* HfSiO4 in I41/amd: r²SCAN (remark: without LO-TO splitting) highest zone-center phonon frequency 1028 cm-1; vs lab value: highest zone-centre phonon 1022 cm⁻¹ (powder, Raman spectroscopy)
* ordered Sc0.5Al0.5N in R-3m: GGA-PBEsol (remark: without LO-TO splitting) highest zone-center phonon frequency 681 cm-1
* wurtzite boron nitride: GGA-PBEsol (remark: without LO-TO splitting) highest zone-center phonon frequency 1117 cm-1; vs lab value: BN (hexagonal, AA' stacking, P63/mmc): highest zone-centre phonon 1366 cm⁻¹ (Raman spectroscopy)
* Al3P2Sb in Imm2: GGA-PBEsol (remark: without LO-TO splitting) highest zone-center phonon frequency 428 cm-1
* AuCu3-type YIn3 in Pm-3m: r²SCAN (remark: without LO-TO splitting) highest zone-center phonon frequency 164 cm-1
* InTeBr in P21/c: r2SCAN+rVV10 (remark: without LO-TO splitting) highest zone-center phonon frequency 213 cm-1
* CsTlSn2Te4 in I222: r2SCAN+rVV10 (remark: without LO-TO splitting) highest zone-center phonon frequency 181 cm-1
* Ti2NbCN2 in I4mm: GGA-PBEsol (remark: without LO-TO splitting) highest zone-center phonon frequency 670 cm-1
* Os in P63/mmc: r²SCAN (remark: without LO-TO splitting) highest zone-center phonon frequency 220 cm-1
* hcp yttrium, +1.5% biaxial strain in the (0001) plane, other dimensions held: AM05 (remark: without LO-TO splitting) highest zone-center phonon frequency 156 cm-1
* tetragonal TlS in I4/mcm: r2SCAN+rVV10 (remark: without LO-TO splitting) highest zone-center phonon frequency 304 cm-1
* rock-salt CaSe in Fm-3m: GGA-PBEsol (remark: without LO-TO splitting) highest zone-center phonon frequency 182 cm-1; vs lab value: highest zone-centre phonon 168 cm⁻¹ (single crystal, infrared reflection)